Within DFT (r2SCAN), LaAuAs2 (P4/nmm) is found to have a mass density of 8.94 g/cc, an energy relative to competing phases of 32 meV/atom, an E_coh of 4.18 eV per atom and a density of states at the Fermi energy of 0.23 per eV per atom.
calcium osmium silicide (CaOs2Si2) (I4/mmm) was studied in DFT (r2SCAN), where its average volume per atom equals 17.0 Å3/atom.
Within DFT-PBEsol, Ta (Im-3m) (+0.5% biaxial strain in the (001) plane) is found to have a DOS near EF (about ±0.2 eV) of 1.313 states/eV per atom, a ⟨vF⟩ of 6.086 10⁵ m/s, a direction-averaged ωp of 9.044 eV, an intraband plasma frequency ωp (E ∥ ab) of 9.004 eV, a Drude plasma energy ħω_p along the c axis of 9.123 eV and a mean ρ0 × λ over crystal directions of 4.157 10⁻¹⁶ Ω m². In experiments on unstrained Ta (Im-3m), the plasma energy is 7.2 eV (295 K, Drude fit) and the plasma energy is 6.2 eV.
Within DFT-PBE, strontium lutetium indium bromide (SrLuInBr6) (P-31c) is found to have a total magnetic moment per atom of 0.00 μ_B/atom.
ordered Hf0.5Zr0.5SeS2 (Pm) was studied in r2SCAN+rVV10, where its average volume per atom equals 21.6 Å3/atom.
Within PBEsol+DMFT at 600 K with J = 0.4 eV and a fixed double counting, L21 Fe2TiSb (j: 0.4, double counting: fixed, kelvin: 600) is found to have a percentage of magnetic-ion-derived states at the poorer edge of the DMFT gap Eg, reported as 0 if Eg is zero or set by a wide band of 0.0 %.
Within DFT-PBE, Li2FeS2 (P2/m) is found to have a largest atom-resolved magnetic moment of 2.97 μ_B, a magnetization of 0.00 T and a ferromagnetic stabilization energy relative to the lowest competing magnetic order of -97 meV per magnetic atom.
Ti4CN3 (P4/mmm) was studied in DFT (LDA), where its DOS near EF (about ±0.2 eV) equals 0.395 states/eV per atom.
Within DFT (r2SCAN), C15 HfMo2 is found to have a formation enthalpy of -0.17 eV per atom. As measured, HfMo2 (Fd-3m) has a formation enthalpy of -19.2 kJ/mol (powder, high-temperature direct synthesis calorimetry).
Within DFT (r2SCAN), Y2O2(CN2) (P-3m1) is found to have a mass density of 4.26 g/cc, an energy relative to competing phases of -66 meV/atom and an E_coh of 6.84 eV per atom.
Within DFT (r2SCAN), YCoGeH2 (P63/mmc) (remark: the magnetic order is undecided) is found to have a largest atom-resolved magnetic moment of 0.23 μ_B, a magnetization of 0.07 T, a magnitude of the spin polarisation P at the Fermi energy of 27 % and a ferromagnetic stabilization energy relative to the lowest competing magnetic order of 1 meV per magnetic atom.
Within DFT (r2SCAN), intermetallic LiFe4Al8 (I4/mmm) is found to have a mass density of 3.98 g/cc, an E_coh of 4.00 eV per atom and a density of states at the Fermi energy of 0.445 per eV per atom.
ordered LaSb0.2As0.8 (P4/nmm) was studied in r2SCAN+rVV10, where its formation enthalpy equals -1.75 eV per atom.
Within DFT-PBEsol, calcium magnesium antimonide (CaMg2Sb2) (P-3m1) (at 3 GPa) is found to have a minimum optical phonon frequency ω_min at the Γ point (imaginary modes negative) of 83.96 1/cm, an average κL at 300 K of 7.153 W/m-K, a lattice contribution to the thermal conductivity normal to the c axis at 300 K of 6.920 W/m-K, a phonon thermal conductivity along the c-axis at 300 K of 7.619 W/m-K and an average κL at 300 K (isotopically pure) of 7.256 W/m-K. As measured, CaMg2Sb2 (P-3m1) at ambient pressure has a thermal conductivity of 4.55 W/(m K) (polycrystal, 295 K, laser flash).
barium platinum antimonide (BaPtSb) (P-6m2) was studied in linear response in PBEsol, with spin-orbit coupling, where its electron-phonon coupling constant λ including spin-orbit coupling equals 0.87.
Within HSE06 with spin-orbit coupling, ScOI (R-3m) is found to have a calculated band gap Eg of 1.81 eV.